DFT results

Crystal; Symmetry; System; expt.; Method; Result
SnPO3F; P21/c; -; -; r2SCAN and r2SCAN+rVV10; "ion-clamped dielectric constant 3.11; phonon contribution to the static permittivity 5.28; refractive index n 1.76; optical anisotropy Δn 0.067; below-bandgap Fresnel reflectance 0.076; electronic polarizability 8.57 Å³ per formula unit"
La4RuCu3; P4/mmm, No. 123; -; -; r²SCAN; "unscreened plasma frequency 4.15 eV; rms Fermi velocity ⟨v_F²⟩^(1/2) 4.65 ×10⁵ m/s; bulk resistivity × electron mean free path 14.2 ×10⁻¹⁶ Ω m²; minimum plasma frequency 3.30 eV; largest principal plasma frequency 4.52 eV; ρλ product along the best axis 12.2 ×10⁻¹⁶ Ω m²"
EuBi2O4I; P4/mmm, No. 123; T/K = 600; -; r²SCAN; "intragrain lattice thermal conductivity along a for a grain size of 100 nm 3.5 W m-1 K-1; b-axis κph within one 100 nm crystallite 3.5 W m-1 K-1; grain-interior phonon thermal conductivity parallel to c at 100 nm grain size 0.56 W m-1 K-1"
rock-salt KBr; -; +3% strain along [111], no Poisson relaxation; unstrained KBr (Fm-3m): band gap 7.4 eV; DD-RSH-CAM; theoretical smallest direct gap 7.562 eV
BaCN2; R-3c; electrons; -; r2SCAN+SOC; "Seebeck coefficient S at T = 900 K and doping concentration 1e+18 cm⁻³ -610 μV K⁻¹; Seebeck coefficient S at T = 900 K and doping concentration 1e+19 cm⁻³ -412 μV K⁻¹; Seebeck coefficient S at T = 900 K and doping concentration 1e+20 cm⁻³ -220 μV K⁻¹; Seebeck coefficient S at T = 900 K and doping concentration 1e+21 cm⁻³ -57 μV K⁻¹"
α-GeSe; -; -; volume 22.91 Å³/atom (diffraction); r2SCAN+rVV10; average volume per atom 23.8 Å³ per atom
ScPd4CuGa2; P4/mmm; -; -; r²SCAN; formation energy from the elements -0.66 eV atom⁻¹
Ti2CrNiIr2Al2; P-4m2, No. 115; -; -; r²SCAN; "slope of ln(magnetic moment) vs. ln(volume) 2.05; bulk modulus 196 GPa"